DFT results

When a Ta_{Sn}-Zn_{Sn} pair in rutile tin dioxide [P4₂/mnm, no. 136] is calculated with DFT-HSE06, the binding energy (positive if they attract) (Fermi level at mid-gap) is 1.38 eV, the binding energy (positive if they attract) (Fermi level at the conduction band's bottom) is 1.39 eV and the binding energy (positive if they attract) (between neutral defects) is 2.91 eV.
We ran r²SCAN+U on Tl₂Ti₅O₁₁ [P2₁/m, no. 11] and found that its volume is 17.5 Å³ per atom.
When ZrMoSn₂S₈ [C2/m, no. 12] is calculated with PBEsol+DMFT, the largest lasting moment of a d shell in the paramagnet is 1.138 μB and the largest instantaneous moment of a d shell is 2.025 μB.
We ran r²SCAN+rVV10 on CuC₄NH₃I [P1̄, no. 2] and found that its calculated least direct gap with spin-orbit coupling is 0.89 eV. In the lab, it shows a band gap of 2.28 eV (powder, diffuse reflectance).